First-principles data

crystal, symmetry, system, theory, remark, result, measured
cubic Mg₃NiO₄, No. 221, for T = 300 K, r²SCAN+U, -, κL 38 W/(m K); κ_lat without phonon-isotope scattering 40 W/(m K); lattice contribution to the thermal conductivity with 100 nm grains 16 W/(m K); lattice thermal diffusivity 11 mm²/s; CV 3.38 MJ/(m³ K); heat-capacity-weighted anharmonic linewidth (% of frequency) 0.88, -
tetragonal SrNiGa₆, No. 123, -, r2SCAN meta-GGA, -, 3d orbital population per Ni atom (occupied states) 8.9; mean energy of the filled nickel 3d states measured from the Fermi level -2.05 eV; 4s orbital population per Ga atom (occupied states) 1.1; mean energy of the filled gallium 4s states measured from the Fermi level -6.76 eV; 4p orbital population per Ga atom (occupied states) 2.2; mean energy of the filled gallium 4p states measured from the Fermi level -3.56 eV, -
BaCa2Sb2, P-3m1, -, r²SCAN + spin-orbit coupling, "The undoped crystal's own electrons and holes change the coefficient by 10 μV/K or more up to 10¹⁸ per cm³ at 900 K, and the second set's often at heavier doping and lower temperature too. Those values hang on the gap, and on giving electrons and holes the same relaxation time. r2SCAN usually makes a gap too narrow. HSE06 gives these bands a gap of 1.62 eV", intrinsic Seebeck coefficient at 900 K with DOS scattering -650 μV K⁻¹, -
monoclinic Zr₃O₃N₂, No. 8, native nitrogen interstitial, r²SCAN with HSE06 band edges, further charges may be stable, number of unpaired electrons in the +3 charge state 0.00; number of unpaired electrons in the +1 charge state 2; number of unpaired electrons in the 0 charge state 1; number of unpaired electrons in the -1 charge state 0.00; number of unpaired electrons in the -3 charge state 0.00, -
tetragonal La₄Hf₂O, No. 139, -, r2SCAN meta-GGA, -, atomic volume 29.6 Å^3/atom, -
tetragonal Sc₄C₂ON, No. 119, -, r2SCAN meta-GGA, -, plasma frequency ωp 3.63 eV; root-mean-square Fermi velocity 4.08 ×10⁵ m/s; ρ0 × λ 16.2 ×10⁻¹⁶ Ω m²; minimum plasma energy ħω_p 2.98 eV; max. plasma freq. 3.92 eV; ρ × λ (best axis) 14.7 ×10⁻¹⁶ Ω m², -
Zr2N2S, P63/mmc, -, GW (G0W0 from r²SCAN), -, theoretical E_gap 1.50 eV, "Zr2N2S (P63/mmc): optical gap 2.9 eV (film, nanostructure, 99 nm, ellipsometry)"
rhombohedral B₄C (101̄1) surface, -, "terminated by half a layer of B, with C beneath", r2SCAN meta-GGA, -, vacuum work function 5.76 eV, -
hexagonal LaCo₃Ge₂, No. 194, -, r2SCAN meta-GGA, -, 400–700 nm absorption cross section per volume of a sphere in water in the small-particle limit 19 μm²/μm³; 700–1350 nm absorption cross section per volume of a sphere in water in the small-particle limit 5.5 μm²/μm³, -
Co2Al9, P21/c, -, r2SCAN meta-GGA, -, first moment of the normalized cobalt partial phonon density of states 233 cm-1; first moment of the normalized aluminum partial phonon density of states 259 cm-1, -
tetragonal K₂BaSrSb₂, No. 115, -, r2SCAN meta-GGA, -, hole effective mass (harmonic mean over directions) 1.219 m0, -
rhombohedral Mg₃MnO₄, No. 166, -, HSE06 hybrid DFT, -, theoretical E_gap 4.28 eV, -
monoclinic KAgSbCl₆, No. 5, at the lattice parameters of KAgBiCl₆, MS1, "doubtful: the average over energy may be far from the value at the Fermi level itself, and can even change the other way", DOS within ~0.2 eV of EF 0.604 states/eV per atom, -
tetragonal Be₂LiGaSe₄, No. 121, -, MACE-MPA-0+D3(BJ) (machine-learned potential), -, lowest ω_opt(Γ) (< 0 if imaginary) 99.88 cm-1, -
Cs2V3O8, P4bm, -, r²SCAN+U, -, ΔEf -2.47 eV atom⁻¹, -
tetragonal AuSn, No. 123, -, WC, -, theoretical E_gap 0.00 eV, "AuSn (B8_1, P63/mmc): band gap 0 eV (a metal, no gap)"
La6Sb2PSe3, C2/m, -, r²SCAN+rVV10, -, interband contribution to ε2 at 3 eV 6.8; interband contribution to ε2 at 5 eV 7.4, -
hexagonal Ba₄Al₈O₁₅, No. 182, -, r2SCAN meta-GGA, -, atomic volume 15.2 Å^3/atom, -
orthorhombic EuB₂O₄, No. 60, -, r²SCAN and HSE06, -, ion-clamped dielectric constant 2.86; ionic contribution to the dielectric constant 4.47; index of refraction 1.69; double refraction 0.128; sub-bandgap reflectance 0.066; high-frequency polarizability α∞ 7.80 Å³ per formula unit, -
trigonal Cd₂Zn₂SeTe₃, No. 156, -, DFT (PBEsol), -, bulk modulus B0 46 GPa, -
monoclinic C₇H₅CuN₆S, No. 14, -, r²SCAN+rVV10, -, principal EFG component Vzz at the Cu site 6.21 ×10²¹ V/m²; electric field gradient asymmetry η at the copper nucleus 0.37; absolute value of eQV_zz/h at the copper nucleus 33.1 MHz; highest Cu NQR frequency 16.9 MHz; principal EFG component Vzz at the S site 21.2 ×10²¹ V/m²; electric field gradient asymmetry η at the sulfur nucleus 0.21, -
Sr2Ir(OH)8, P21/c, -, r2SCAN meta-GGA, -, principal EFG component Vzz at the Sr site -5.65 ×10²¹ V/m²; electric field gradient asymmetry η at the strontium nucleus 0.52; absolute value of eQV_zz/h at the strontium nucleus 41.7 MHz; highest Sr NQR frequency 6.79 MHz, -
cubic Ag₃TaS₄, No. 215, "silver vacancy, at the defect's most favorable μ limit", r²SCAN+rVV10 with HSE06 band edges, -, formation energy ΔEf with the Fermi level at the center of the bandgap 0.15 eV, -
β-VO(PO4), Pnma, -, r2SCAN meta-GGA, -, one-dimensional rms displacement of V atoms at 0 K 0.040 Å; one-dimensional rms displacement of P atoms at 0 K 0.040 Å; one-dimensional rms displacement of O atoms at 0 K 0.060 Å, -